[HSE] scheelite-type PbWO4 [I41/a]: calculated band gap = 4.4 eV [experiment: band gap = 4.7 eV (thermoluminescence and photocurrent)]
[HSE] Rb₄OI₂ [#139]: calculated band gap = 2.0 eV
[HSE06@PBE] WSeTe, sheet, +1.2% biaxial strain in its plane: calculated band gap = 1.6 eV
[GGA-PBE] (110)-oriented zinc-blende ZnS surface, 5.7 Å film: calculated band gap = 2.4 eV [experiment: bulk ZnS (sphalerite, F-43m): band gap = 3.54 eV (298 K)]
[rSCAN] VFeBi [#216], on the lattice of VFeSb (remark: doubtful): calculated band gap = 0.2 eV
[HSE] C₃N₄ [#63]: calculated band gap = 2.5 eV
[HSE06@PBE] hexagonal Na3P [P63/mmc], +2% biaxial strain in the (0001) plane, other dimensions held: calculated band gap = 1.0 eV
[GW (G₀W₀@r²SCAN)] CaMg4ZnP4 [P3m1], start: r²SCAN: calculated band gap = 2.4 eV